Calculated properties

At the LDA (VWN) level, YRu$_{2}$P$_{2}$ in #139 (using the YRu$_{2}$Ge$_{2}$ cell parameters) shows an electronic density of states near the Fermi level (within about 0.2 eV) of 0.408 states/eV per atom.

According to HSE06@PBE, Li$_{2}$O in #225 (pressure: 16 GPa) has a theoretical band gap of 7.0 eV. In experiments on Li2O (Fm-3m) at ambient pressure, the optical gap is 6.6 eV (optical absorption).

At the r²SCAN level, MgFeInS$_{4}$ in #156 shows a ρ$_{calc}$ of 3.39 g/cm^3, an energy relative to the most stable decomposition products of 63 meV/atom and a cohesive energy E$_{c}$ of 3.83 eV per atom.

According to r²SCAN, Na3OCl in Pm-3m (+1.5% biaxial strain in the (001) plane, other dimensions held) has a ΔE vs. the undeformed cell of 2.267 meV/atom and a ⟨σ$_{∥}$⟩ (tension positive) of 1.257 GPa.

According to r²SCAN, NaTlSe2 in R-3m has a ρ$_{calc}$ of 6.29 g/cm^3, an energy relative to the most stable decomposition products of 37 meV/atom and a cohesive energy E$_{c}$ of 2.71 eV per atom.

According to r²SCAN+rVV10, Cs$_{3}$Rb(TeO$_{3}$)$_{2}$ in #150 has a ρ$_{calc}$ of 4.67 g/cm^3, an energy relative to the most stable decomposition products of -3 meV/atom and a cohesive energy E$_{c}$ of 3.78 eV per atom.

According to r²SCAN, Bi$_{2}$CdS$_{3}$Cl$_{2}$ in #12 has a total magnetic moment per atom of 0.0 μ_B/atom.

According to r²SCAN, averaged at 300 K, CdZnGe2O6 in P21/c has an average hole effective mass of 3.55 m_0.

According to r²SCAN+rVV10 with independent particles and HSE06's gap, at 589 nm, β-Si3N4 in P63/m has a birefringence at 589 nm (if below the direct band gap) of 0.013 and a refractive index n at 589 nm (below the direct band gap) of 1.98.

According to PET-MAD-S 1.6 (machine-learned potential), In$_{2}$AlN$_{3}$ in #164 (+2.4% [0001] uniaxial strain, lateral dimensions fixed) has a ΔE vs. the undeformed cell of 8.677 meV/atom and a uniaxial stress σ (positive in tension) of 10.27 GPa.

According to PET-OMAD-S (machine-learned potential), ordered Ga$_{0.5}$Al$_{0.5}$P in #156 has an E$_{form}$ of -0.5 eV per atom.

At the r²SCAN+rVV10 level, FrSb$_{3}$F$_{10}$ in #8 shows a total magnetic moment per atom of 0.0 μ_B/atom.

At the HSE level, γ-GaSe in #160 shows a theoretical band gap of 2.0 eV. When it is measured, the band gap is 2.0 eV.

According to r²SCAN, zinc-blende BP in F-43m (+1.6% uniaxial strain along [001]) has a theoretical band gap of 1.3 eV. In experiments on unstrained BP (F-43m), the band gap is 2.0 eV (298 K).

At the r²SCAN with independent particles and LDA's gap, where absorption reaches 1 per μm level, CaIn$_{2}$S$_{4}$ in #164 (gap: own, wavelength: 589, thickness: 500) shows a photon energy at which the absorption coefficient reaches 1 μm⁻¹ of 1.39 eV.

According to GGA-PBEsol, PtCuAl in #156 has a ρ$_{calc}$ of 11.44 g/cm^3, an average nearest-neighbour interatomic distance of 2.544 Å, a unit-cell parameter a of 2.804 Å, a cell length c of 6.090 Å and an average of the 12 shortest interatomic distances from the Pt site of 2.718 Å.

At the GGA-PBE level, GeSi2O6 in C2 shows a theoretical widest DOS gap near the Fermi level E$_{F}$ of 4.585 eV and a theoretical E$_{LUMO}$ − E$_{HOMO}$ of 4.585 eV.

At the r²SCAN level, GdNiIr$_{4}$ in #65 shows an E$_{form}$ of -0.4 eV per atom.

At the r²SCAN level, BiPaO4 in R-3m shows a cell volume per atom of 14 Å³ per atom.

According to r²SCAN+rVV10, Li$_{5}$Pb$_{6}$ in #71 has a ρ$_{calc}$ of 8.42 g/cm^3, an energy relative to the most stable decomposition products of 22 meV/atom, a cohesive energy E$_{c}$ of 2.69 eV per atom and a density of states at the Fermi energy of 0.35 per eV per atom.

According to GGA-PBEsol, ordered In$_{0.5}$Ga$_{0.5}$N in #166 has an elastic tensor component C$_{33}$ of 413.6 GPa, an elastic tensor component C$_{44}$ of 108.3 GPa, a ν (Hill average) of 0.300, a polycrystalline longitudinal elastic wave velocity v$_{l}$ of 6.328 km s⁻¹, an aggregate shear-wave velocity V$_{S}$ of 3.381 km s⁻¹ and an elastic Debye temperature θ$_{D}$ of 505.8 K.

At the r²SCAN+rVV10 level, Cu$_{2}$GaTe$_{2}$I in #119 shows a cell volume per atom of 27 Å³ per atom.

According to GW (G₀W₀@r²SCAN), NaLi2TaS4 in I-42m has a theoretical band gap of 4.5 eV.

At the r²SCAN level, YAlGe(1 3 0) in #63 shows a work function Φ of 4.0 eV.

At the HSE level, cubic Co$_{3}$O$_{4}$ shows a theoretical band gap of 3.4 eV.

At the r²SCAN+rVV10 level, (H3O)2LiAlF6 in P-3m1 shows a total magnetic moment per atom of 0.0 μ_B/atom.

At the revTPSS level, Te at the P position (site 1 of 2) in cubic Mg$_{3}$P$_{2}$ (substituted fraction x = 1/16) (remark: doubtful: it includes the strain energy of another functional's geometry) shows a substitutional energy of 0.9 eV.

At the r²SCAN+rVV10 level, Mn2CrCl7 in R-3m shows a maximum local magnetic moment of 4.35 μB, a saturation magnetization of 0.40 T and a magnetic energy difference ΔE = E$_{other}$ − E$_{FM}$ (lowest-energy other order) of -2 meV per magnetic atom.

At the PET-OMAD-S (machine-learned potential) level, δ-Ni$_{2}$Si (+1% [001] uniaxial strain, lateral dimensions fixed) shows a ΔE vs. the undeformed cell of 1.122 meV/atom and a uniaxial stress σ (positive in tension) of 3.326 GPa.

At the r²SCAN+D3(BJ) level, a freestanding sheet of ordered InTe$_{0.5}$Se$_{0.5}$ in #156 (3 layers thick) shows a cleaving energy of 0.3 J/m^2.

At the PET-OMAD-S (machine-learned potential) level, hexagonal La$_{2}$O$_{2}$S (pressure: 16 GPa) shows a compression modulus of 140 GPa.

According to PBEsol, harmonic, Ho2RuGa in P4/mmm has an upper edge of the PBEsol phonon spectrum of 178 cm^-1, a PBEsol minimum phonon frequency ω$_{min}$ (negative if imaginary, otherwise set to 0) of 0 cm^-1, a lowest Γ-point optical phonon frequency (PBEsol, negative if imaginary) of 79 cm^-1, an average Ru vibrational frequency (PBEsol) of 124 cm^-1, a PBEsol rms displacement of Ru along one axis at 298 K of 0.084 Å and a PBEsol rms displacement of Ru along one axis at 0 K of 0.0385 Å.